Simulation summary

In experiments on Li2NiO2 (Immm), the volume is 9.39 Å³/atom (diffraction). When 1T-Li2NiO2 is calculated with a learned potential, at 300 K with vibrations, on a structure that the potential relaxed and DFT didn't, the volume at 300 K with vibrations by a learned potential is 8.37 Å³ per atom.
When Ba2BiI (R-3m) is calculated with a learned potential, at 300 K with vibrations, on a structure that the potential relaxed and DFT didn't, the volume at 300 K with vibrations by a learned potential is 45.83 Å³ per atom.
When Yb2Y2Sb3 (I213) is calculated with a learned potential, at 300 K with vibrations, on a structure that the potential relaxed and DFT didn't, the volume at 300 K with vibrations by a learned potential is 28.35 Å³ per atom.
We ran a learned potential, at 300 K with vibrations, on a structure that the potential relaxed and DFT didn't on Li4ZnP2 (Pmm2) and found that its volume at 300 K with vibrations by a learned potential is 14.63 Å³ per atom.
When Hg3Tl4 (I-43d) is calculated with a learned potential, at 300 K with vibrations, on a structure that the potential relaxed and DFT didn't, the volume at 300 K with vibrations by a learned potential is 27.76 Å³ per atom.
We ran a learned potential, at 300 K with vibrations, on a structure that the potential relaxed and DFT didn't on La5Ni2Ru3 (I2_13) and found that its volume at 300 K with vibrations by a learned potential is 23.00 Å³ per atom.
In the lab, NiO (Fm-3m) shows a volume of 9.08 Å³/atom (diffraction). When bunsenite (nickel oxide) is calculated with a learned potential, at 300 K with vibrations, on a structure that the potential relaxed and DFT didn't, the volume at 300 K with vibrations by a learned potential is 9.14 Å³ per atom.
We ran a learned potential, at 300 K with vibrations, on a structure that the potential relaxed and DFT didn't on BaOs4Sb12 (Im-3) and found that its volume at 300 K with vibrations by a learned potential is 24.13 Å³ per atom.